DFT results

2H-BaMnO<sub>3</sub> [P6<sub>3</sub>/mmc] | derived from a Pourbaix diagram (r²SCAN+U, with tabulated energies of ions and oxides) | largest thermodynamic driving force for aqueous decomposition at pH 14 over the 0.6 to 1.5 V potential window, normalized per Mn atom: 0.70 eV